Computed values

ScCoIrSi2 in I-4m2; r2SCAN; per-atom electron population of the occupied Si(3p) states: 3.0; occupied Si 3p band center relative to the Fermi level: -4.38 eV
a-LaHfO$_{x}$N$_{y}$ (La:Hf = 51:49, O:N = 88:12); r2SCAN+rVV10 (remark: a learned potential made the glass); ρ: 7.724 g cm⁻³; tensile modulus: 110.460 GPa; average cation coordination number: 6.390; average bond distance: 2.318 Å; formation energy per atom: -3.479 eV atom⁻¹
(100) tetragonal Sr$_{2}$Ti$_{2}$As$_{2}$OF$_{2}$ surface in I4/mmm, no. 139, 6.0 Å film; PET-OMat-S (machine-learned potential); surface energy: 0.93 J m-2
orthorhombic CaB$_{2}$C$_{6}$ in Fmm2, no. 42; r2SCAN (remark: signs depend on the cell's orientation); electronic contribution to the Pockels coefficient r$_{33}$: 13.3 pm/V; electronic contribution to the Pockels coefficient r$_{51}$: -11.2 pm/V; electronic contribution to the Pockels coefficient r$_{13}$: -10.3 pm/V; electronic contribution to the Pockels coefficient r$_{23}$: 1.34 pm/V; electronic contribution to the Pockels coefficient r$_{42}$: 0.37 pm/V
SnTe (100) on AlInAs$_{2}$ (100) [zincblende (110)]; r2SCAN+rVV10; interfacial work of separation: 0.54 J m-2; minimum distance across the interface d$_{min}$: 2.64 Å; interface dipole: -0.49 eV
orthorhombic Dy$_{3}$Co$_{3}$Cu in Cmcm, no. 63; r2SCAN; average volume per atom: 18.3 Å³ per atom
NbPtSi/4H-SiC (000$\bar{1}$) interface; r2SCAN; interfacial energy: 1.92 J m-2
trigonal Ba$_{3}$Y$_{2}$MoO$_{9}$ in P$\bar{3}$m1, no. 164; r2SCAN; ab-plane effective electron mass: 1.2 m0; electron effective mass along c: 2.2 m0
tetragonal SrPtBi in I4$_{1}$md, no. 109; r2SCAN+rVV10; Bi quadrupolar coupling magnitude: 85.2 MHz; highest zero-field quadrupole resonance frequency of the Bi nuclei: 14.0 MHz
trigonal NaTlCaBr$_{6}$ in P$\bar{3}$1c, no. 163; r2SCAN+rVV10; zz component of the Na electric-field-gradient tensor in its principal axis system: -0.022 ×10²¹ V/m²; quadrupole asymmetry parameter for sodium: 0.00; Na quadrupolar coupling magnitude: 0.055 MHz; highest zero-field quadrupole resonance frequency of the Na nuclei: 0.027 MHz; zz component of the Tl electric-field-gradient tensor in its principal axis system: -0.188 ×10²¹ V/m²; quadrupole asymmetry parameter for thallium: 0.00
trigonal Ga$_{2}$AlN$_{3}$ in P31m, no. 157, neutral Ga vacancy (V$_{\mathrm{Ga}}$) (site 2 of 2), 36-atom cell; HSE06; calculated largest E$_{g}$ near the Fermi energy: 1.901 eV; calculated ε(lowest unoccupied) − ε(highest occupied): 0.728 eV; net spin magnetization integrated over the cell: 3 μB; largest local spin magnetic moment μ$_{spin}$: 0.513 μB [experiment: Ga2AlN3 (alloy, P63mc): band gap = 4.09 eV (film, photoluminescence peak)]
CdTcCl6 in P-31m; r2SCAN+rVV10; average QTAIM atomic volume of Cd: 16.5 Å3; average QTAIM atomic volume of Tc: 12.3 Å3; average QTAIM atomic volume of Cl: 29.6 Å3
tetragonal Sc$_{5}$Bi$_{4}$Te in I4/m, no. 87; r2SCAN+rVV10; NN Sc–Bi separation: 2.97 Å; NN Sc–Te separation: 2.98 Å
(001) tetragonal CaNi$_{2}$Ga$_{2}$ surface in I4/mmm, no. 139; r2SCAN; work function φ: 2.35 eV
monoclinic Zn$_{2}$BeCl$_{6}$ in C2/c, no. 15; r2SCAN+rVV10; E$_{hull}$: 19 meV per atom; cohesive energy per atom: 3.18 eV atom⁻¹; mass density: 2.73 g cm⁻³
tetragonal LaGdOs$_{2}$P$_{2}$O$_{2}$ in P4mm, no. 99; r2SCAN; per-atom electron population of the occupied Gd(4f) states: 7.1; occupied Gd 4f band center relative to the Fermi level: -4.89 eV; per-atom electron population of the occupied Os(5d) states: 7.2; occupied Os 5d band center relative to the Fermi level: -3.03 eV; per-atom electron population of the occupied P(3p) states: 3.4; occupied P 3p band center relative to the Fermi level: -4.69 eV
Sc2PdB6 in Pbam; r2SCAN; optical absorption per unit volume of a small spherical particle in water between 400 and 700 nm: 16 μm²/μm³; optical absorption per unit volume of a small spherical particle in water between 700 and 1350 nm: 7.5 μm²/μm³
Ta$_{2}$AlC MAX phase; PBEsol; E$_{form}$: -0.58 eV atom⁻¹
monoclinic Nb$_{4}$Pd$_{3}$Se$_{12}$ in C2/m, no. 12; r2SCAN+rVV10; NN Pd–Se separation: 2.43 Å; NN Nb–Se separation: 2.53 Å
SrB2O4 in Pbcn, at 300 K; r2SCAN; median group velocity of heat-carrying phonons along the direction of highest thermal conductivity: 4.5 km s⁻¹
Li2CrS3 in C2/c; HSE06; calculated band gap in one spin channel: 3.43 eV
rhombohedral Fe$_{4}$V$_{3}$O$_{12}$ in R$\bar{3}$, no. 148; r2SCAN+U; average volume per atom: 10.4 Å³ per atom
tetragonal Ag$_{4}$Zn$_{3}$ in I4/mmm, no. 139; r2SCAN; average volume per atom: 15.8 Å³ per atom
monoclinic MnZrF$_{6}$·5H$_{2}$O in C2, no. 5; r2SCAN+U+rVV10 (remark: without LO-TO splitting); maximum zone-center phonon frequency (no LO-TO splitting): 3672 cm-1